Simulation summary

orthorhombic Ba$_2$MgBiSb in Cmc2$_1$ by r2SCAN+rVV10 => C$_{11}$ 65.2 GPa, C$_{12}$ 21.4 GPa, C$_{13}$ 22.7 GPa, C$_{22}$ 49.7 GPa, C$_{23}$ 22.6 GPa, C$_{33}$ 36.2 GPa
chalcopyrite NaPN$_2$ by DFT (r2SCAN) => cell volume per atom 10.7 Å³ per atom [measured: volume 10.78 Å³/atom (diffraction)]